{"formula": "cesium hexaiodotellurate", "sg": "P-3m1, trigonal", "experiment": "Cs2TeI6 (K2PtCl6 type, Fm-3m): density 4.83 g/cm³ (calculated from X-ray cell, X-ray powder diffraction)", "xc": "r2SCAN+rVV10", "D_calc [g cm⁻³]": 4.78, "decomposition energy (negative if stable) [meV per atom]": 37, "atomisation energy per atom [eV atom⁻¹]": 2.34}
{"formula": "Al2N4ScY", "sg": "R-3m, rhombohedral", "xc": "PBE", "E_form [eV atom⁻¹]": -1.3}
{"formula": "potassium tantalum oxide", "sg": "Pm-3m, cubic", "case": "(001) biaxial strain, ε∥ = +2.4%, ε⊥ = 0", "experiment": "unstrained KTaO3 (Pm-3m): smallest direct gap 4.35 eV (single crystal, spectroscopic ellipsometry)", "xc": "GW (G0W0 from PBE)", "computed direct gap Eg,dir [eV]": 3.915}
{"formula": "Br3F2HfIn", "sg": "Cm, monoclinic", "xc": "r2SCAN+rVV10 with independent particles and G0W0's gap, where absorption reaches 1 per μm", "remark": "by direct transitions alone, 0.70 eV above the indirect gap", "photon energy at α = 1 × 10⁴ cm⁻¹ [eV]": 5.36}
{"formula": "Ba2BiO6Pu", "sg": "C2/m, monoclinic", "xc": "r²SCAN", "D_calc [g cm⁻³]": 8.09, "decomposition energy (negative if stable) [meV per atom]": -10, "atomisation energy per atom [eV atom⁻¹]": 5.37}
{"formula": "SrZn2Ga2", "sg": "I4/mmm", "xc": "r²SCAN", "D_calc [g cm⁻³]": 5.91, "decomposition energy (negative if stable) [meV per atom]": -4, "atomisation energy per atom [eV atom⁻¹]": 2.50, "N(EF) [per eV per atom]": 0.31}
{"formula": "F6HgMg2", "sg": "R3, rhombohedral", "xc": "HSE06", "computed smallest valence-to-conduction band separation at the same k-point [eV]": 5.21, "D_calc [g cm⁻³]": 4.75, "decomposition energy (negative if stable) [meV per atom]": 56}
{"formula": "gallium orthoarsenate", "sg": "C222_1, orthorhombic", "experiment": "GaAsO4 (hexagonal, P3121): density 4.2 g/cm³ (calculated from X-ray cell)", "xc": "HSE06", "computed smallest valence-to-conduction band separation at the same k-point [eV]": 5.50, "D_calc [g cm⁻³]": 3.64, "decomposition energy (negative if stable) [meV per atom]": -84}
{"formula": "A7 antimony", "case": "(10-10) biaxial strain, ε∥ = -2.25%, ε⊥ = 0", "xc": "PBEsol", "average nearest-neighbor distance ⟨dNN⟩ [Å]": 2.901, "smallest first-neighbour distance of antimony [Å]": 2.901, "maximum distance from Sb to its first-shell neighbors [Å]": 3.239}
{"formula": "PbCl2-type europium dichloride", "xc": "r2SCAN+rVV10", "atomic volume [Å^3/atom]": 24}
{"formula": "fcc barium metal", "experiment": "Ba (Im-3m): density 3.59 g/cm³, cohesive energy 180 kJ/mol (sublimation enthalpy)", "xc": "r²SCAN", "D_calc [g cm⁻³]": 3.40, "atomisation energy per atom [eV atom⁻¹]": 2.00}
{"formula": "AgMo", "sg": "P4/nmm", "xc": "MS2", "remark": "doubtful", "mean Fermi velocity ⟨vF⟩ [10⁵ m/s]": 4.278}
{"formula": "C4H2P2OCl4", "sg": "P-421m", "xc": "r2SCAN+D4", "D_calc [g cm⁻³]": 1.78, "decomposition energy (negative if stable) [meV per atom]": 286}
{"formula": "Ag2I6Pd", "sg": "P-31m, trigonal", "xc": "r2SCAN+rVV10", "D_calc [g cm⁻³]": 5.90, "decomposition energy (negative if stable) [meV per atom]": 35, "atomisation energy per atom [eV atom⁻¹]": 2.35}
{"formula": "CrFeHO5", "sg": "P-1, triclinic", "xc": "r²SCAN", "D_calc [g cm⁻³]": 3.40, "atomisation energy per atom [eV atom⁻¹]": 4.69}
{"formula": "LaPtTl", "sg": "P-62m, hexagonal", "case": "(11-21) facet", "xc": "RPBE", "dissociative adsorption barrier of gas-phase H2 (RPBE) [eV]": 0.21, "ETS for H2 dissociation in RPBE [eV]": 0.21, "final-state energy EFS for H2 dissociation (adjacent fragments, RPBE) [eV]": -0.01}
{"formula": "InAs with 47% GaAs, doped with 10^19.3 cm⁻³ Zn, grown at 600 °C with anion share 0.85 and 10^−1 bar of hydrogen, annealed at 400 °C", "xc": "VASP (PBEsol with hybrid band edges)", "common logarithm of the number of holes per cubic centimeter": 19.29, "acceptor ionization energy [eV]": 0.0190, "log₁₀ of the concentration of compensating charges in cm⁻³": 17.6, "log10 concentration at the solubility limit (at./cm³)": 19.61, "supersaturation expressed as a chemical potential difference [eV]": -0.0899}
{"formula": "sodium manganese trichloride", "sg": "R-3, rhombohedral", "experiment": "volume 23.36 Å³/atom (diffraction)", "xc": "r2SCAN+U+rVV10", "atomic volume [Å^3/atom]": 23}
{"formula": "marcasite FeTe2", "sg": "Pnnm", "xc": "PBEsol", "density of states within about 0.4 eV of the Fermi energy [states/eV per atom]": 0.335}
{"formula": "tantalum oxide dichloride", "sg": "C2/m, monoclinic", "xc": "r²SCAN", "total magnetic moment per atom [μ_B/atom]": 0.0}
{"formula": "Cu2Be", "sg": "I4/mmm", "xc": "PBEsol with the coupling to phonons", "Sommerfeld coefficient [mJ/(mol K²)]": 2.22}
{"formula": "Ti2VCN2", "sg": "P3m1", "xc": "WC", "remark": "doubtful: it includes the strain energy of another functional's geometry", "E_form [eV atom⁻¹]": -1.6}
{"formula": "KPt2B", "sg": "I4/mmm", "xc": "r²SCAN", "D_calc [g cm⁻³]": 8.28, "atomisation energy per atom [eV atom⁻¹]": 4.90, "N(EF) [per eV per atom]": 0.28}
{"formula": "AgF2", "sg": "Immm", "experiment": "AgF2 (Pbca): ordered moment 0.7 μB (powder, for Ag, neutron diffraction)", "xc": "r2SCAN+rVV10", "largest site-resolved magnetic moment [μ_B]": 0.54, "magnetisation μ0M [T]": 0.00, "FM stabilisation energy against the most favourable competing order [meV per magnetic atom]": -22}
{"formula": "AlInN2Ti4", "sg": "P-3m1, trigonal", "xc": "r²SCAN", "atomic volume [Å^3/atom]": 14}
{"formula": "Ca2IrN3", "sg": "I4mm, tetragonal", "xc": "PBE", "atomic volume [Å^3/atom]": 16}
{"formula": "CrO4Ru", "sg": "Cmmm, orthorhombic", "xc": "r2SCAN+U", "D_calc [g cm⁻³]": 5.93, "N(EF) [per eV per atom]": 0.34}
{"formula": "HfN3Ti2", "sg": "I4/mmm, tetragonal", "xc": "PET-OMat-S (machine-learned potential)", "remark": "without LO-TO splitting", "highest Γ-point phonon frequency [cm⁻¹]": 587}
{"formula": "HgSnTe4Tl2", "sg": "I-42m, tetragonal", "xc": "r2SCAN+rVV10", "D_calc [g cm⁻³]": 7.90, "decomposition energy (negative if stable) [meV per atom]": -17, "atomisation energy per atom [eV atom⁻¹]": 2.66}
{"formula": "BaCl8Pb3", "sg": "I4/mmm, tetragonal", "xc": "HSE06", "computed smallest valence-to-conduction band separation at the same k-point [eV]": 4.75}
{"formula": "GdZnAlGe2", "sg": "P3m1", "xc": "r²SCAN", "largest site-resolved magnetic moment [μ_B]": 7.05, "magnetisation μ0M [T]": 0.00, "absolute DOS spin polarization at EF [%]": 0.0, "FM stabilisation energy against the most favourable competing order [meV per magnetic atom]": -1}
{"formula": "Cl2NbS2", "sg": "C2/m, monoclinic", "case": "ultrathin sheet, 2 monolayers", "xc": "SevenNet-0+D3(BJ) (machine-learned potential)", "cleavage energy [J/m²]": 0.3}